Calculated properties

[DFT-r2SCAN] Ho2O2(SO4) (space group C2/c), at T = 300 K: cubic forces at classical thermal displacements percent of harmonic = 13, four phonon percent of heat carrying phonons scattering = 9, tunnelling percent of conductivity = 8
[DFT-HSE06] CuAs (space group P-3m1) (remark: doubtful: it includes the strain energy of another functional's geometry): formation energy = 0.12 eV/atom
[DFT-r2SCAN] CaCuSi2 (space group P6_3/mmc) (remark: doubtful: the k-mesh, or the interpolation on it, may be too coarse): density of states within about 0.2 eV of the Fermi level = 0.260 states/eV per atom
[r2SCAN+rVV10] Ca (100) on a BaAgP (10-10) substrate (remark: this method failed a lab check: work of separation): work of separation = 1.22 J/m²
[r2SCAN+U] ZrVO4 (space group P2_1/c): mean spins with what they induce (V) = 1 μB
[r2SCAN+rVV10] C5H6O4 (space group P-1): hole mass (at 16° from [01−1]) = 4.0 m_e, hole mass (at 11° from [111]) = 7.4 m_e, hole mass (at 24° from [10−1]) = 26 m_e
[PBE0] α-SrTa2O6: calculated band gap = 5.59 eV; vs experiment: band gap = 4.4 eV (powder, diffuse-reflection absorption spectroscopy)
[DFT-r2SCAN] Rb2BaZn3F12 (space group R-3m): field gradient Vzz (Rb) = -1.64 ×10²¹ V/m², field gradient's asymmetry (Rb) = 0.00, quadrupole coupling size (Rb) = 5.29 MHz, highest NQR line (Rb) = 2.64 MHz, field gradient Vzz (Ba) = 6.86 ×10²¹ V/m², field gradient's asymmetry (Ba) = 0.00